Calculations on tetragonal rubidium lithium selenide (RbLiSe) (P4/nmm) with LDA yield a C33 of 42.31 GPa, a C44 of 8.22 GPa, a ν (Hill average) of 0.278, a longitudinal sound speed in the polycrystalline material of 3.455 km/s, a transverse sound velocity vt of the polycrystalline aggregate of 1.916 km/s and a θD from elastic constants of 218.6 K. Calculations on zircon-type TbVO₄ with PBE yield a C33 of 297 GPa, a C44 of 44.2 GPa and a C66 of 17.2 GPa. When it is measured, the C66 is 13.1 GPa.